Simulation summary

L12 VPt3 | r2SCAN meta-GGA | volume: 14.8 Å³/atom; vs expt.: volume = 14.49 Å³/atom (diffraction)
Al5P2AsSb2 in Imm2, at p = 3 GPa | HSE06 hybrid DFT | volume: 23.3 Å³/atom
Ag5Au6Ga in Immm | r2SCAN meta-GGA | interband ε2 (3 eV): 6.6 | interband ε2 (5 eV): 4.4
Ca2Ni3CuGa4 in P-4m2 | r2SCAN meta-GGA | states at the Fermi level per eV per atom of its element (Ca 3d): 0.38 | states at the Fermi level per eV per atom of its element (Ni 3d): 0.56 | states at the Fermi level per eV per atom of its element (Cu 3d): 0.11 | states at the Fermi level per eV per atom of its element (Ga 4s): 0.067 | states at the Fermi level per eV per atom of its element (Ga 4p): 0.47
K3NaTe4 in Immm | r2SCAN+rVV10 | distance to the next valence band: 0.05 eV
C10H14Br2ClN in P-1 | r2SCAN+rVV10 shifted to the HSE06 gap | onset of direct absorption at 1 per μm: 4.86 eV | computed onset above band gap: 0.17 eV | onset of direct absorption at 10 per μm: 4.89 eV | direct absorption at 589 nm: 0.00 per μm | efficiency of an ideal solar cell 0.5 μm thick by direct absorption: 0.0 %
Ag3Zn6Ga2BO12 in I222, under biaxial strain of +2.25% in the (010) plane | r2SCAN meta-GGA | computed smallest direct gap: 0.503 eV
double perovskite Sr2ScTaO6 in P2_1/c | PBE0 | energy of formation: -3.35 eV/atom
mu-Ta6Ni7(10-11) surface, 4.1 Å thin film | r2SCAN meta-GGA | density of states within about 0.2 eV of the Fermi level: 1.127 states/eV per atom
C7H7BF3KO in Pca2_1 | r2SCAN with spin–orbit coupling | valence spin splitting: 0.00 meV | conduction spin splitting: 0.00 meV
CuSiAsS in R3m | r2SCAN meta-GGA | static permittivity: 11.6
IrCuZn2 in P4/mmm | r2SCAN meta-GGA | states at Fermi level with spin-orbit coupling: 0.25 per eV per atom | cohesive energy with spin-orbit coupling: 3.53 eV/atom
trigonal Si3N4(10-10)/InGaSb2(100) [zincblende (110)] | r2SCAN+rVV10 | work of separation: 1.53 J/m² | shortest distance across: 1.86 Å | interface dipole: -0.0165 eV
BaVF4 in Cmcm | r2SCAN+U | electron density of states mass: 0.57 m_e | effective density of conduction states at 300 K: 1.1e+19 per cm³ | distance to the next conduction band of its spin: 0.64 eV | hole mass: 32 m_e | hole density of states mass: 32 m_e | effective density of valence states at 300 K: 4.5e+21 per cm³
CoUI6 in P-1 | r2SCAN+U+rVV10 shifted to the HSE06 gap | refractive index at 589 nm (at 29° from b): 2.16 | refractive index at 589 nm (at 56° from c): 2.17 | refractive index at 589 nm (at 12° from a): 2.31
Li3(SO3)(OH) in P2_1/m | r2SCAN+rVV10 shifted to the HSE06 gap | refractive index at 589 nm (perpendicular to the ab plane): 1.57 | refractive index at 589 nm (along b): 1.64 | refractive index at 589 nm (along a): 1.65
Ti5Ta5Si6 in Amm2 | r2SCAN+SOC | density of states within about 0.4 eV of the Fermi level: 0.652 states/eV per atom
Sr3Ag4Sn7 in C2/m | r2SCAN meta-GGA | energy of formation: -0.37 eV/atom
germanium disulfide in P2_1/c | rev-vdW-DF2 | barrier to sliding: 2.21 meV/Å² | barrier to sliding, at the harder gap if there are two: 2.21 meV/Å²
Hf4CN2 in P1, P1 chemical order, 75% hetero-pairs | MACE-MPA-0 (machine-learned potential) | volume: 13.6 Å³/atom
TlAcS2 in R-3m | r2SCAN+rVV10 | shear modulus: 21.1 GPa | Young's modulus: 54.4 GPa | Poisson ratio: 0.29 | density: 6.68 g/cm³ | hydrostatic bulk modulus: 42.3 GPa | universal anisotropy index: 1.0
TaWIr2 in P4/mmm | r2SCAN meta-GGA | nearest neighbours (Ta–Ir): 2.78 Å | nearest neighbours (W–Ir): 2.78 Å
BaGa2B2O7 in Cmcm | DFT-LDA | mean electron mass: 0.43 m_e
silver copper sulfide in Cmcm, P_S, optimal growth conditions for forming the defect | r2SCAN with HSE06 band edges | formation energy with Fermi level at valence band top (charge 0): 1.48 eV | formation energy with Fermi level at valence band top (charge -1): 1.53 eV